{"formula": "KSbZn", "sg": "P63/mmc", "xc": "r2SCAN", "frequency of the highest optical mode at q = 0 neglecting LO–TO splitting [cm⁻¹]": 208, "wavenumber of the most intense Raman band [cm⁻¹]": 208, "absolute Raman efficiency of the dominant line at wavenumbers greater than 50 cm⁻¹ [10⁻⁹ per cm and steradian]": 7908.7, "combined scattering efficiency of all Raman peaks above 50 cm⁻¹ (longitudinal optical phonons omitted) [10⁻⁹ per cm and steradian]": 7908.7, "fraction of the total integrated Raman intensity in the strongest peak [%]": 100}
{"formula": "Ga2MgN2", "sg": "R-3m", "xc": "HSE06", "heat of formation [eV atom⁻¹]": -0.55}
{"formula": "NaO2Ta", "sg": "P63/mmc", "xc": "r2SCAN", "mass density [g/cm³]": 9.05, "energy above the lowest-energy combination of other phases [meV/atom]": 17, "cohesive energy per atom [eV atom⁻¹]": 6.12}
{"formula": "PtPdSi2", "sg": "Pmc21", "case": "(110) surface, 9.2 Å film", "xc": "revPBE", "near-Fermi-level density of states (DOS, window half-width ≈ 0.2 eV) [states/eV per atom]": 0.349}
{"formula": "BrGe2N", "sg": "Pmn21", "case": "sheet, 1 layer thick", "xc": "rVV10", "cleavage energy Ecl [J/m^2]": 0.33}
{"formula": "CdHgMg", "sg": "I4mm", "xc": "r2SCAN", "width of the photon-energy range with indefinite permittivity [eV]": 0.00, "chroma C*": 1, "CIELAB lightness": 95, "CIE a*": 1, "b* component in CIE L*a*b* color space": 1, "lowest plasma energy ħω_p over all polarisations [eV]": 8.19}
{"formula": "MgSeS", "sg": "Pmn21", "xc": "r2SCAN+rVV10", "computed electronic band gap [eV]": 1.54}
{"formula": "AlMg2ScSe5", "sg": "P3m1", "xc": "r2SCAN+rVV10", "mass density [g/cm³]": 4.20, "energy above the lowest-energy combination of other phases [meV/atom]": 18, "cohesive energy per atom [eV atom⁻¹]": 4.26}
{"formula": "AsHgMg2P", "sg": "P3m1", "xc": "PBE", "lowest optical phonon frequency at Γ (imaginary shown as negative) [cm⁻¹]": 84.87}
{"formula": "wurtzite BN", "case": "-3.6% isotropic strain within the (10-10) plane", "xc": "PBEsol", "computed Eg^dir [eV]": 7.615, "observed": "BN (hexagonal (h-BN), P63/mmc): smallest direct gap = 6.4 eV (film, 300 K, photocurrent spectroscopy)"}
{"formula": "Ba5GaPtTl", "sg": "Fmmm", "xc": "PBE", "net magnetization [Bohr magnetons per atom]": 0.00}
{"formula": "KMoOCl4", "sg": "P4", "xc": "r2SCAN+U+rVV10", "volume per atom [Å3/atom]": 25.3}
{"formula": "BeCaH4", "sg": "I41/a", "xc": "PBE0", "DFT-PBE0 energy gap Eg [eV]": 4.72}
{"formula": "F2Na5O4V", "sg": "P21", "xc": "r2SCAN", "computed Eg^dir [eV]": 4.34}
{"formula": "Cd3SSe5Zn3", "sg": "P3m1", "xc": "PBE", "heat of formation [eV atom⁻¹]": -0.66}
{"formula": "Cl3CsMo", "sg": "C2/c", "xc": "r2SCAN+U", "net magnetization [Bohr magnetons per atom]": 0.00}